{"formula": "LiMgFeH₇", "sg": "Pmn2₁", "case": "compare: mixture", "xc": "PBE", "volume in PBE [Å³ per atom]": 6.99, "formation energy in PBE [eV per atom]": -0.209}
{"formula": "solid hydrogen peroxide (H₂O₂)", "sg": "P4₁2₁2", "case": "compare: mixture", "measured": "volume 8.24 Å³/atom (diffraction)", "xc": "PBE", "volume in PBE [Å³ per atom]": 8.93, "formation energy in PBE [eV per atom]": -0.522}